| Compound | Space group | System | observed | Functional | Result |
|---|---|---|---|---|---|
| 2H-CSi | - | (0001)-plane biaxial strain: +3% | - | PET-MAD-S 1.6 (machine-learned potential) | strain-induced change in total energy 30.61 meV per atom; mean biaxial stress (tension positive) 15.04 GPa |
| hexagonal As3Sc3Y4 | #186 | - | - | GGA-PBE | enthalpy of formation -0.9 eV atom⁻¹ |
| cubic CdTe | - | - | volume = 34.01 Å³/atom (diffraction) | PET-MAD-S 1.6 (machine-learned potential) | volume per atom 35 Å³/atom |
| monoclinic Ga3RbS5 | #4 | - | - | HSE | computed direct gap Eg^dir 2.93 eV |
| monoclinic Cs2NbO6V (001) | #11 | - | - | r2SCAN+rVV10 | surface ionization energy 6.2 eV |
| As-doped Al22Ga14N36 | - | - | - | HSE06 multiphonon capture (equal parabolas, linear coupling) plus radiative capture | log10(h⁺ capture coeff.) -7.81 cm³/s |
| monoclinic FeGaSe4Tl2 | #8 | - | - | r2SCAN+rVV10 | maximum on-site magnetic moment 3.60 μ_B; net magnetization 0.00 T; ferromagnetic stabilization energy relative to the lowest competing magnetic order -40.9 meV per magnetic atom |
| orthorhombic CaSnSr | #62 | - | - | r²SCAN | crystallographic density Dx 3.90 g/cc; energy above the lowest-energy combination of other phases -36 meV per atom; energy of cohesion 3.19 eV atom⁻¹ |